DFT results

Crystal & Symmetry & Case & Functional & Remark & Result & expt. \\
\hline
intermetallic Zr2NiIr & P2_1/m & - & r²SCAN & - & Im ε_inter at ħω = 3 eV 16; Im ε_inter at ħω = 5 eV 12 & - \\
Ac1 Li1 O12 P4 & C2/c & - & r²SCAN & - & calculated VBM–CBM gap 6.8 eV & - \\
intermetallic NiAg6Al & P4/mmm & - & r²SCAN+rVV10 & - & average DOS within approximately ±0.2 eV of the Fermi level 0.410 states/eV per atom & - \\
strontium mercury fluoride Sr2HgF6 & Immm & - & r²SCAN & - & electric field gradient V_zz at Sr -0.42 ×10²¹ V/m²; EFG asymmetry (Sr) 0.06; magnitude of C_Q(Sr) 3.11 MHz; highest Sr NQR frequency 0.518 MHz & - \\
As1 Mn1 O6 Sr2 & I4/m & T/K = 300 & r²SCAN+U & - & lattice thermal conductivity κ_L 5.3 W m-1 K-1; lattice thermal conductivity κ_pure of isotopically pure material 5.3 W m-1 K-1; polycrystalline lattice thermal conductivity (100 nm grain size) 4.1 W m-1 K-1; thermal diffusivity of the lattice 1.9 mm²/s; C_V/V 2.87 MJ/(m³ K); C_v-weighted anharmonic phonon linewidth as % of frequency 2.6 & - \\
silver copper sulfide AgCuS2 & Pmmm & - & r²SCAN & - & dip position in the reflection spectrum 480 nm; R at the reflectance dip 21 % & - \\
strontium copper zirconium selenide Sr2CuZrSe5 & Cmc2_1 & - & r²SCAN+rVV10 & - & ΔH_f -1.6 eV per atom & - \\
intermetallic LaCuZn & C2/m & - & r²SCAN & - & ΔH_f -0.3 eV per atom & - \\
Cd2 Mg2 Se3 Te1 & C2 & temperature: 300 & Boltzmann equation in r²SCAN & - & average lattice thermal conductivity at 300 K from the Boltzmann transport equation with r2SCAN 5.00 W m-1 K-1; lowest principal lattice thermal conductivity at 300 K from the phonon Boltzmann equation with r2SCAN force constants 4.77 W m-1 K-1; max-to-min anisotropy ratio of the phonon thermal conductivity at 300 K from r²SCAN BTE calculations 1.09; mean relative spectral width of the phonon modes at 300 K from Boltzmann transport theory at the r²SCAN level 1.20 %; ratio of coherence conductivity κ_c to total lattice thermal conductivity κ_L at 300 K (BTE with the r2SCAN functional) 1.00 % & - \\
potassium indium bromide KIn4Br5 & I4/m & - & r²SCAN+rVV10 & - & E_hull 61 meV/atom; energy of cohesion 2.82 eV per atom; density ρ 4.24 g/cm^3 & - \\
Pm-3m Pd3Sn(100) on Pnma YCuS2(100) & - & - & r²SCAN+rVV10 & this method failed a lab check: work of separation & ideal work of separation 1.68 J m-2 & - \\
Ag3 Ge3 P6 Sn2 & I-43m & - & r²SCAN & - & mass-specific isochoric heat capacity at 298 K 0.328 kJ/(kg K) & - \\
lanthanum molybdenum oxide La6MoO12 & R-3 & V_La & r²SCAN with HSE06 band edges & further charges may be stable & no. of unpaired electrons for defect charge +3 0.00; no. of unpaired electrons for defect charge +2 1; no. of unpaired electrons for defect charge 0 1; no. of unpaired electrons for defect charge -3 0.00 & - \\
Chevrel-phase Mo3S4 & - & - & r²SCAN & - & room-temperature resistivity 510 μΩ·cm & - \\
zirconium rhodium boride ZrRh3B & Pm-3m & - & r²SCAN + spin-orbit coupling & The undoped crystal's own electrons and holes change the coefficient by 10 μV/K or more up to 10²⁰ per cm³ at 300 K, up to 10²⁰ at 600 K and up to 10²¹ at 900 K, and the second set's often at heavier doping and lower temperature too. Those values, of which some even have their sign reversed, hang on the overlap, and on giving electrons and holes the same relaxation time. r2SCAN can close a real gap. HSE06 gives these bands no gap & σ/τ (undoped, 300 K) 18 ×10¹⁸ per Ω m s; σ/τ (undoped, 600 K) 19 ×10¹⁸ per Ω m s; σ/τ (undoped, 900 K) 23 ×10¹⁸ per Ω m s & - \\
ordered AlAs0.25Sb0.75 & P3m1 & - & PET-OMat-S (machine-learned potential) & - & ΔH_f -0.2 eV per atom & - \\
Cd4 Hg1 S4 Se1 & R3m & - & HSE06 & - & wavenumber of the lowest-lying optical phonon at the Brillouin zone centre (negative if imaginary) 23.84 cm-1 & - \\
rutile MoO2 & P42/mnm & - & HSE06 & - & calculated E_g^dir 0.68 eV; density ρ 6.38 g/cm^3 & MoO2 (monoclinic (distorted rutile), P21/c): density 6.5 g/cm³ \\
intermetallic Mg3AgZn & Pmmn & - & r²SCAN & - & Im ε_inter at ħω = 3 eV 6.0; Im ε_inter at ħω = 5 eV 1.3 & - \\
Ta5NbRu4 & C2/m & - & r²SCAN & - & elastic stiffness C11 323 GPa; elastic stiffness C12 201 GPa; elastic stiffness C13 194 GPa; elastic stiffness C22 371 GPa; elastic stiffness C23 198 GPa; elastic stiffness C33 385 GPa & - \\
dysprosium phosphide Dy3P2 & P-3m1 & - & rev-vdW-DF2 & - & interlayer sliding barrier 13.08 meV/Å^2; barrier height for layer gliding (at the higher-barrier gap where there are two) 13.08 meV/Å^2 & - \\
fcc iron (100) surface & Fm-3m & Fe termination above Fe & r²SCAN & - & local moment on the iron atoms nearest the surface 3.11 Bohr magnetons & - \\
Ge1 O1 Se2 Sr1 (100) surface & P2_12_12_1 & 4.6 Å thick film & BEEF-vdW & - & calculated smallest direct gap 2.283 eV & bulk Ge1 O1 Se2 Sr1 (P212121): band gap 3.16 eV (UV-vis diffuse reflectance) \\
bcc Nb (110) on cubic MnO (100) & - & - & r²SCAN+rVV10 & this method failed a lab check: work of separation & ideal work of separation 1.82 J m-2 & - \\